Calculated properties

* Al3 Ir1 in P6₃/mmc, #194: r2SCAN meta-GGA distance to the convex hull 0.0 meV atom⁻¹, atomization energy per atom 5.22 eV atom⁻¹, Fermi-level density of states 0.22 per eV per atom, bare Sommerfeld coefficient 2.08 mJ/(mol K²), calculated density 7.42 g/cc, formation enthalpy with spin-orbit coupling -0.735 eV atom⁻¹
* Gd5 In3 in I4/mcm, #140: r2SCAN meta-GGA distance to the convex hull 9 meV atom⁻¹, atomization energy per atom 3.92 eV atom⁻¹, Fermi-level density of states 0.79 per eV per atom, bare Sommerfeld coefficient 14.96 mJ/(mol K²), calculated density 8.04 g/cc
* Nb3VRu2 in Cmmm: r2SCAN meta-GGA distance to the convex hull 16 meV atom⁻¹, atomization energy per atom 6.38 eV atom⁻¹, Fermi-level density of states 0.43 per eV per atom, bare Sommerfeld coefficient 6.06 mJ/(mol K²), calculated density 9.41 g/cc
* Ag2 Au1 Ca6 in Immm, #71: r2SCAN meta-GGA distance to the convex hull 74 meV atom⁻¹, atomization energy per atom 2.71 eV atom⁻¹, Fermi-level density of states 0.81 per eV per atom, bare Sommerfeld coefficient 17.10 mJ/(mol K²), calculated density 3.98 g/cc, formation enthalpy with spin-orbit coupling -0.305 eV atom⁻¹
* Ag2 Cu1 S4 Si1 in I-4, #82: r2SCAN meta-GGA distance to the convex hull 17 meV atom⁻¹, atomization energy per atom 3.69 eV atom⁻¹, Fermi-level density of states 0.65 per eV per atom, bare Sommerfeld coefficient 12.32 mJ/(mol K²), calculated density 4.49 g/cc
* Al4 Cu3 La2 Pt1 in P-4m2, #115: r2SCAN meta-GGA distance to the convex hull 57 meV atom⁻¹, atomization energy per atom 4.56 eV atom⁻¹, Fermi-level density of states 0.66 per eV per atom, bare Sommerfeld coefficient 15.6 mJ/(mol K²), calculated density 6.78 g/cc, formation enthalpy with spin-orbit coupling -0.595 eV atom⁻¹
* B1 Rh6 Sc2 in Fm-3m, #225: r2SCAN meta-GGA distance to the convex hull 0.0 meV atom⁻¹, atomization energy per atom 6.02 eV atom⁻¹, Fermi-level density of states 0.59 per eV per atom, bare Sommerfeld coefficient 12.51 mJ/(mol K²), calculated density 9.44 g/cc
* SrRuO3 in Cmmm: r2SCAN meta-GGA distance to the convex hull 96 meV atom⁻¹, atomization energy per atom 5.28 eV atom⁻¹, Fermi-level density of states 0.27 per eV per atom, bare Sommerfeld coefficient 3.20 mJ/(mol K²), calculated density 6.53 g/cc [experiment: SrRuO3 (Pnma): Sommerfeld coefficient 30 mJ/(mol K²) (from 1 to 7 K, by relaxation calorimetry, on a polycrystal); SrRuO3 (orthorhombic, Pnma): density 6.484 g/cm³]
* Au8 Ga3 Sr3 in C2/m, #12: r2SCAN meta-GGA distance to the convex hull 24 meV atom⁻¹, atomization energy per atom 3.57 eV atom⁻¹, Fermi-level density of states 0.39 per eV per atom, bare Sommerfeld coefficient 12.9 mJ/(mol K²), calculated density 11.22 g/cc, formation enthalpy with spin-orbit coupling -0.626 eV atom⁻¹
* Sb1 Sn2 Te3 Y6 in C2/m, #12: r2SCAN+rVV10 distance to the convex hull 0.0 meV atom⁻¹, atomization energy per atom 4.99 eV atom⁻¹, Fermi-level density of states 0.20 per eV per atom, bare Sommerfeld coefficient 5.8 mJ/(mol K²), calculated density 5.95 g/cc, formation enthalpy with spin-orbit coupling -1.382 eV atom⁻¹
* Cr5 Mg1 Se8 in F-43m, #216: r2SCAN meta-GGA distance to the convex hull 30 meV atom⁻¹, atomization energy per atom 3.71 eV atom⁻¹, Fermi-level density of states 0.44 per eV per atom, bare Sommerfeld coefficient 14.7 mJ/(mol K²), calculated density 5.02 g/cc
* Rb2K6Au2O in P-31m: r2SCAN meta-GGA distance to the convex hull 58 meV atom⁻¹, atomization energy per atom 1.87 eV atom⁻¹, Fermi-level density of states 0.46 per eV per atom, bare Sommerfeld coefficient 12.0 mJ/(mol K²), calculated density 2.64 g/cc, formation enthalpy with spin-orbit coupling -0.374 eV atom⁻¹
* Co12 Si7 Y2 in P-6, #174: r2SCAN meta-GGA distance to the convex hull 36 meV atom⁻¹, atomization energy per atom 5.11 eV atom⁻¹, Fermi-level density of states 0.57 per eV per atom, bare Sommerfeld coefficient 28.1 mJ/(mol K²), calculated density 6.94 g/cc
* Sr2NiSi3 in Pmm2: r2SCAN meta-GGA distance to the convex hull 23 meV atom⁻¹, atomization energy per atom 4.25 eV atom⁻¹, Fermi-level density of states 0.35 per eV per atom, bare Sommerfeld coefficient 4.92 mJ/(mol K²), calculated density 3.97 g/cc
* Al2 Ir1 Pd1 in Fm-3m, #225: r2SCAN meta-GGA distance to the convex hull 68 meV atom⁻¹, atomization energy per atom 5.52 eV atom⁻¹, Fermi-level density of states 0.40 per eV per atom, bare Sommerfeld coefficient 3.80 mJ/(mol K²), calculated density 10.56 g/cc, formation enthalpy with spin-orbit coupling -0.897 eV atom⁻¹
* Nb1 Rh2 Zn1 in Pmmn, #59: r2SCAN meta-GGA distance to the convex hull 46 meV atom⁻¹, atomization energy per atom 5.25 eV atom⁻¹, Fermi-level density of states 0.57 per eV per atom, bare Sommerfeld coefficient 5.36 mJ/(mol K²), calculated density 10.38 g/cc
* Fe1 Ge5 Mn2 in P-4n2, #118: r2SCAN meta-GGA distance to the convex hull 165 meV atom⁻¹, atomization energy per atom 3.75 eV atom⁻¹, Fermi-level density of states 0.03 per eV per atom, bare Sommerfeld coefficient 0.56 mJ/(mol K²), calculated density 7.59 g/cc
* Al3 Fe4 Ge1 in P4/mmm, #123: r2SCAN meta-GGA distance to the convex hull 127 meV atom⁻¹, atomization energy per atom 4.24 eV atom⁻¹, Fermi-level density of states 0.63 per eV per atom, bare Sommerfeld coefficient 11.92 mJ/(mol K²), calculated density 6.35 g/cc
* As1 Mo1 Ti1 in P-62m, #189: r2SCAN meta-GGA distance to the convex hull 39 meV atom⁻¹, atomization energy per atom 5.06 eV atom⁻¹, Fermi-level density of states 0.35 per eV per atom, bare Sommerfeld coefficient 2.49 mJ/(mol K²), calculated density 7.82 g/cc
* Cm₂CCl₂ in P-3m1, #164: r2SCAN+rVV10 distance to the convex hull 34 meV atom⁻¹, atomization energy per atom 5.34 eV atom⁻¹, Fermi-level density of states 0.05 per eV per atom, bare Sommerfeld coefficient 0.14 ×10⁻⁴ k_B/K per atom, calculated density 8.34 g/cc, total magnetic moment 14 μB per formula unit
* ScNiPtAl in F-43m: r2SCAN meta-GGA distance to the convex hull 67 meV atom⁻¹, atomization energy per atom 5.42 eV atom⁻¹, Fermi-level density of states 0.34 per eV per atom, bare Sommerfeld coefficient 3.24 mJ/(mol K²), calculated density 9.10 g/cc, formation enthalpy with spin-orbit coupling -0.922 eV atom⁻¹
* Nb1 Se2 Sn1 in P6₃/mmc, #194: r2SCAN meta-GGA distance to the convex hull 23 meV atom⁻¹, atomization energy per atom 4.44 eV atom⁻¹, Fermi-level density of states 0.30 per eV per atom, bare Sommerfeld coefficient 2.80 mJ/(mol K²), calculated density 6.47 g/cc, formation enthalpy with spin-orbit coupling -0.753 eV atom⁻¹
* Ca1 P1 Pd3 in Aea2, #41: r2SCAN meta-GGA distance to the convex hull 0.0 meV atom⁻¹, atomization energy per atom 4.41 eV atom⁻¹, Fermi-level density of states 0.29 per eV per atom, bare Sommerfeld coefficient 3.40 mJ/(mol K²), calculated density 7.27 g/cc
* Ag2 Ca1 Ga2 in P4/nmm, #129: r2SCAN meta-GGA distance to the convex hull 76 meV atom⁻¹, atomization energy per atom 2.98 eV atom⁻¹, Fermi-level density of states 0.44 per eV per atom, bare Sommerfeld coefficient 5.20 mJ/(mol K²), calculated density 6.40 g/cc